Calculated properties

According to r2SCAN, the (001) surface of Cu2Ga2SeS3 (C2) (ending in Cu over Se, from the bulk band edges) has a surface electron affinity of 4.0 eV.

According to r2SCAN, a FeSi-type OsSi(110) slab (Si-terminated, with OsSi beneath) has a work function of 5.3 eV.

According to MN15-L, K2NiF4-type La2NiO4 has a largest spin moment on one atom of 1.556 μB. In the lab, La2NiO4 (P42/ncm) shows an ordered moment of 1.7 μB (for Ni, roughly).

At the r2SCAN level, Ru4Ga3Ge (#47) shows a bulk modulus of 226 GPa.

According to r2SCAN+rVV10, melt-quenched amorphous (TiO2)0.693(Ta2O5)0.235(Al2O3)0.072 (remark: a learned potential made the glass) has a Cahill-Pohl minimum thermal conductivity at 300 K of 0.94 W/(m K), a Cahill-Pohl minimum thermal conductivity at high temperature of 1.0 W/(m K), a longitudinal speed of sound of 4.92 km/s and a transverse speed of sound of 2.64 km/s.

According to r2SCAN, DyCuOSe (#129) has a shear modulus of 41.4 GPa, a Young's modulus of 108 GPa, a Poisson ratio of 0.31, a density of 8.20 g/cm³, a hydrostatic bulk modulus of 91.2 GPa and a universal anisotropy index of 0.71.

According to HSEsol, ordered GaP0.4Sb0.6 (#119) has a calculated smallest direct gap of 0.805 eV and a hole mass (harmonic mean over directions) of 0.135 m_e. Measurements on GaP0.4Sb0.6 (alloy, zinc blende, F-43m) find a band gap of 1.04 eV (film, 300 K, spectroscopic ellipsometry).

According to r2SCAN, V2WCr (#123) has a field gradient Vzz (Cr) of -0.84 ×10²¹ V/m², a field gradient's asymmetry (Cr) of 0.00, a quadrupole coupling size (Cr) of 3.05 MHz and a highest NQR line (Cr) of 1.53 MHz.